* Ho2Si4CN6 (space group P2_1/c, monoclinic), C antisite on the N site, 4e Wyckoff site, (x, y, z) = (0.46, 0.71, 0.99): r2SCAN with HSE06 band edges unpaired electrons (charge +1) 0.00, unpaired electrons (charge 0) 1, unpaired electrons (charge -1) 0.00
* calcite-type AlBO3: r2SCAN bulk modulus 227 GPa [measured: bulk modulus 207.2 GPa (synchrotron powder XRD in a diamond anvil cell at room temperature)]
* strontium thulium uranium phosphide (Sr3Tm2UP6) (space group C2/m, monoclinic): r2SCAN+rVV10 shifted to the HSE06 gap (remark: 4f levels left out) calculated onset above band gap 0.06 eV, onset of direct absorption at 10 per μm 1.78 eV, direct absorption at 589 nm 29 per μm, efficiency of an ideal solar cell 0.5 μm thick by direct absorption 30.8 %
* barium aluminum oxide (BaAl4O7) (space group C2/c, monoclinic): r2SCAN mean Bader basin volume (Ba) 25.2 Å³, mean Bader basin volume (Al) 3.5 Å³, mean Bader basin volume (O) 18.1 Å³
* strontium gallium bismuth phosphide (Sr2GaBiP) (space group P2_1/m, monoclinic): r2SCAN+rVV10 mean Bader charge (Sr) 1.41 e, mean Bader charge (Ga) -0.14 e, mean Bader charge (Bi) -1.05 e, mean Bader charge (P) -1.63 e
* CoIr6Zn (space group C2/m): r2SCAN mean Bader charge (Co) 0.59 e, mean Bader charge (Ir) -0.21 e, mean Bader charge (Zn) 0.67 e
* intermetallic Mo2Ru3Co3 (space group P-6m2, hexagonal), Nb-on-Mo substitution (site 2 of 2), 1 out of 6: OFR2 (remark: doubtful: it includes the strain energy of another functional's geometry) substitution energy -0.31 eV
* intermetallic Nb3CuAu2Zn6 (space group Cmmm, orthorhombic), uniaxial strain ε = -1.2% along [010]: PBEsol density of states within about 0.4 eV of the Fermi level 0.406 states/eV per atom, energy relative to the unstrained cell 0.535 meV/atom, uniaxial stress, positive in tension -0.968 GPa
* intermetallic Zr3Pd2PtIn3 (space group P-62m, hexagonal): LDA (remark: doubtful: it includes the strain energy of another functional's geometry) formation energy -0.70 eV/atom
* FeKFCl2 (space group P4/mmm, tetragonal): r2SCAN+rVV10 largest spin moment on one atom 3.424 μB
* intermetallic BaZn2AlSn (space group I4mm, tetragonal): r2SCAN shear modulus 26.9 GPa, Young's modulus 68.6 GPa, Poisson ratio 0.27, density 5.69 g/cm³, hydrostatic bulk modulus 50.6 GPa, universal anisotropy index 0.06
* Fddd titanium disilicide (001) on P6_3/m Ba4Ta2O9 (0001): r2SCAN+rVV10 shortest distance across 3.38 Å, interface dipole 0.476 eV